First-principles data

## Br3Ti [P-1]
r2SCAN+U+rVV10 results
pressure derivative of the band gap: -112 meV/GPa
computed dE_g/d ln V: 1.82 eV
computed volume deformation potential of the minimum direct band gap: 2.15 eV
d ln M/d ln V: 0.08
bulk modulus under hydrostatic loading: 16.3 GPa

## CoF7NiSc [Cc]
r2SCAN+U results
formation energy per atom: -3.08 eV per atom

## AgClH2O [Pmma]
TM results
remark: doubtful: it relaxed to a cell whose proportions differ from the given one's by over 8%
volume: 13.5 Å³/atom

## Ba2NiSi3 [P-62m]
r2SCAN meta-GGA results
cell length a: 11.43 Å
unit cell dimension c: 3.884 Å
mass density: 4.734 g/cm³
average nearest-neighbor distance ⟨dNN⟩: 2.730 Å
measured: a = 11.392, c = 3.938 Å (293 K)

## AlAs3In2 [Imm2]
r2SCAN+rVV10 results
volume: 26.1 Å³/atom

## AgLi3O3 [P42/mnm]
r2SCAN meta-GGA results
energy above the convex hull: 0.0 meV atom⁻¹
cohesion energy: 3.74 eV per atom
mass density: 4.00 g/cm³

## (001) C2SiTa4 surface [Cmcm], terminated by half a layer of TaSi over Ta
r2SCAN meta-GGA results
surface energy per unit area: 2.61 J/m²

## (001) AlGaPtYb surface [Pnma]
r2SCAN meta-GGA results
remark: on (001), nearest to Al and Ga
final-state energy for H2 dissociation onto adjacent sites (r2SCAN): -0.93 eV

## GdLaO8P2 [I-4m2]
r2SCAN shifted to the HSE06 gap results
direct optical absorption onset E_onset at 1 μm⁻¹: 7.43 eV
computed blueshift of the absorption onset from the bandgap: 0.14 eV
direct optical absorption onset E_onset at 10 μm⁻¹: 8.96 eV
direct absorption coefficient at 589 nm: 0.00 per μm
η_max of an ideal 0.5 μm thick solar cell (direct transitions only): 0.0 %

## (010) BFe surface [Cmcm], terminated by Fe over B
r2SCAN meta-GGA results
outward shift δz of outer Fe atoms with respect to mid-slab: -0.13 Å

## ferroelectric orthorhombic HfO2, vacant Hf site
HSE06 hybrid DFT results
remark: the host may rearrange around v_Hf(-1); v_Hf can rearrange into a lower defect
total spin moment for q = -1: 1 μ_B

## Co5Hf4Sc [P4/mmm]
r2SCAN meta-GGA results
shear modulus: 83.0 GPa
Young's modulus: 208 GPa
Poisson's ratio (μ): 0.25
mass density: 11 g/cm³
bulk modulus under hydrostatic loading: 141 GPa
universal anisotropy factor AU: 0.01